{"formula": "Zr2TaAl", "sg": "P4/mmm", "xc": "DFT (r2SCAN)", "CIE L*": 76, "a* value": 1, "yellowness (b*)": -6, "chroma C*": 6}
{"formula": "Ca2AgO2(AsO4)", "sg": "Cmc2_1", "xc": "DFT (r2SCAN)", "density-of-states mass of conduction electrons [m₀]": 9.6, "effective conduction band density of states (300 K) [per cm³]": 7.4e+20, "spacing of the two lowest CBs [eV]": 0.00, "hole effective mass m_h* [m₀]": 3.5, "m_dh* [m₀]": 3.0, "effective density of states in the valence band at 300 K [per cm³]": 1.3e+20}
{"formula": "La5CoIrAu2", "sg": "Cmc21", "xc": "DFT (r2SCAN)", "V/N [Å³ per atom]": 27.5}
{"formula": "Bi2FeF8", "sg": "C2/m", "xc": "r2SCAN+U and HSE06", "high-frequency relative permittivity": 2.85, "ionic permittivity": 15.5, "optical index n": 1.69, "birefringence Δn": 0.029, "reflectance R (hν < E_g)": 0.065, "electronic polarizability volume [Å³ per formula unit]": 14.6}
{"formula": "Sr3Al2Sb4", "sg": "C2/m", "xc": "r2SCAN+rVV10", "Al–Sb nearest-neighbor distance [Å]": 2.64, "Sr–Sb nearest-neighbor distance [Å]": 3.26}
{"formula": "Ag2HgGeSe3S", "sg": "Cm", "xc": "r2SCAN+SOC", "remark": "The undoped crystal's own electrons and holes change the coefficient by 10 μV/K or more up to 10¹⁹ per cm³ at 600 K and up to 10²⁰ at 900 K, and the second set's often at heavier doping and lower temperature too. Those values, of which some even have their sign reversed, hang on the gap, and on giving electrons and holes the same relaxation time. r2SCAN usually makes a gap too narrow. HSE06 gives these bands a gap of 0.82 eV", "lowest principal conductivity over scattering time at 300 K without doping [×10¹⁸ per Ω m s]": 0.0019, "lowest principal conductivity over scattering time at 600 K without doping [×10¹⁸ per Ω m s]": 0.13, "lowest principal conductivity over scattering time at 900 K without doping [×10¹⁸ per Ω m s]": 0.70}
{"formula": "YScSe2", "sg": "Cm", "xc": "DFT-PBEsol", "V/N [Å³ per atom]": 21.5}
{"formula": "La4SnPTe2", "sg": "P2/m", "xc": "r2SCAN+rVV10", "N(E_F) [per eV per atom]": 0.33}
{"formula": "U2Co3Si", "sg": "P63/mmc", "case": "neutral U vacancy, U-rich", "xc": "DFT (r2SCAN)", "unrelaxed formation energy E_f [eV]": 3.20, "variation of the total magnetic moment [Bohr magnetons]": 5.3}
{"formula": "film of Pm-3m ScAl3(110) on Pm-3m TlBr(110)", "xc": "r2SCAN+rVV10", "remark": "this method failed a lab check: work of separation", "work of separation W_sep [J/m2]": 1.14}
{"formula": "CdUMoO6", "sg": "P4_2nm", "xc": "r2SCAN+U", "E_form [eV/atom]": -2.37}
{"formula": "ordered In0.5Al0.5P", "sg": "I-42d", "case": "r²SCAN-relaxed geometry", "xc": "r2SCAN0", "calculated direct gap E_g^dir [eV]": 3.17, "experiment": "In0.5Al0.5P (zincblende random alloy, F-43m): smallest direct gap 2.6 eV (film, low-temperature optical absorption)"}
{"formula": "ordered Ge0.5Si0.5O2", "sg": "I4_1md", "case": "biaxially strained by -3% in the (001) plane", "xc": "r2SCAN0", "calculated minimum vertical band gap [eV]": 7.024}
{"formula": "InTaF6", "sg": "P1", "xc": "DFT (r2SCAN)", "electron mass 19° off the [1−1−1] direction [m₀]": 5.1, "electron mass 10° off the [01−1] direction [m₀]": 5.3, "electron mass 2° off the [111] direction [m₀]": 9.8}
{"formula": "Fr2MnCl6", "sg": "Fm-3m", "xc": "r2SCAN+U+rVV10 shifted to the HSE06 gap", "static refractive index n(0)": 1.93, "high-frequency relative permittivity": 3.71, "real refractive index (589 nm)": 2.09, "energy at which direct absorption first reaches 1 per micrometre [eV]": 2.50, "calculated E_onset − E_g [eV]": 0.25, "energy at which direct absorption first reaches 10 per micrometre [eV]": 2.66}
{"formula": "ZnSnTe2", "sg": "R3m", "case": "temperature: 300", "xc": "Boltzmann equation in r2SCAN+rVV10", "directionally averaged lattice thermal conductivity κ_L at 300 K from the r2SCAN phonon BTE [W m⁻¹ K⁻¹]": 2.13, "lattice thermal conductivity along the least conductive direction at 300 K (BTE, r2SCAN) [W m⁻¹ K⁻¹]": 1.46, "ratio of maximum to minimum directional lattice thermal conductivity at 300 K from the Boltzmann transport equation with the r2SCAN functional": 1.69, "r2SCAN BTE mode-averaged phonon linewidth normalized by frequency at 300 K [%]": 1.89, "fractional contribution of intermode tunnelling to κ_ph at T = 300 K from the phonon Boltzmann equation in r2SCAN [%]": 2.05}
{"formula": "Ca2AsI", "sg": "R-3m", "case": "calculated at 600 K", "xc": "r2SCAN+rVV10", "cubic anharmonic force as a percentage of the harmonic force at classical thermal displacements": 27, "% of heat-carrying phonon scattering from 4ph processes": 22, "wave-like tunneling share of κ_L in percent": 10}
{"formula": "CaMgAu", "sg": "P4/nmm", "xc": "DFT (r2SCAN)", "N(E_F) [per eV per atom]": 0.55}
{"formula": "zircon-type HfSiO4", "case": "N interstitial, optimal growth conditions for forming the defect", "xc": "r2SCAN with HSE06 band edges", "midgap formation energy [eV]": 5.89}
{"formula": "Nb2PtSe2S4", "sg": "C2/m", "xc": "r2SCAN+rVV10", "occupied S 3p band centre relative to E_F [eV]": -3.60}
{"formula": "Zr2Cr4Fe3C3", "sg": "C2/c", "xc": "DFT (r2SCAN)", "Zr 4d contribution to N(E_F) in states per eV per Zr atom": 0.30, "Cr 3d contribution to N(E_F) in states per eV per Cr atom": 0.85, "Fe 3d contribution to N(E_F) in states per eV per Fe atom": 0.48, "C 2p contribution to N(E_F) in states per eV per C atom": 0.075}
{"formula": "Ca5Mg2Al", "sg": "Pbam", "xc": "DFT (r2SCAN)", "worst-axis resistivity scaling figure of merit ρ_0 × λ [×10⁻¹⁶ Ω m²]": 29.5}
{"formula": "Cd2ZnS2Te", "sg": "P3m1", "xc": "hybrid DFT (HSE06)", "θ_D^el [K]": 220.1}
{"formula": "Co3Rh", "sg": "Pm-3m", "xc": "DFT (r2SCAN)", "average Bader volume of Co [Å^3]": 10.8, "average Bader volume of Rh [Å^3]": 15.3}